{"compound": "trigonal Mo1 P2 V1", "space_group": "P-3m1", "method": "DFT-PBEsol", "V/N [Å3/atom]": 13.5}
{"compound": "trigonal Ga6 Mo3 S17 Se6 Te5 W8", "space_group": "P3", "method": "r²SCAN+rVV10", "V/N [Å3/atom]": 21.5}
{"compound": "MnC4N6", "space_group": "Pnnm", "method": "DFT-r2SCAN", "V/N [Å3/atom]": 15.5, "experiment": "volume = 15.41 Å³/atom (diffraction)"}
{"compound": "tetragonal C1 Ga1 Sc1 Y2", "space_group": "P4/mmm", "method": "DFT-r2SCAN", "V/N [Å3/atom]": 21.2}
{"compound": "orthorhombic Au3 Bi2 In1", "space_group": "Cmcm", "method": "r²SCAN+rVV10", "V/N [Å3/atom]": 24.2}
{"compound": "tetragonal Br2 Cl4 Cs2 Ru1", "space_group": "I4/mmm", "method": "r²SCAN+rVV10", "V/N [Å3/atom]": 30.2}
{"compound": "NbIrPb", "space_group": "F-43m", "method": "DFT-HSE06", "V/N [Å3/atom]": 20.4}
{"compound": "TaW5Mo3", "space_group": "P-1", "method": "DFT-r2SCAN", "V/N [Å3/atom]": 16.0}
{"compound": "orthorhombic C1 Nb3", "space_group": "Pmmn", "method": "DFT-r2SCAN", "V/N [Å3/atom]": 15.3}
{"compound": "monoclinic Cl5 K1 Sn1 Sr1", "space_group": "C2/c", "method": "r²SCAN+rVV10", "V/N [Å3/atom]": 32.6}
{"compound": "Ti2CGe MAX phase", "method": "DFT-r2SCAN", "V/N [Å3/atom]": 13.3}
{"compound": "cubic Ta1 Ti3", "space_group": "Fm-3m", "method": "DFT-r2SCAN", "V/N [Å3/atom]": 17.4}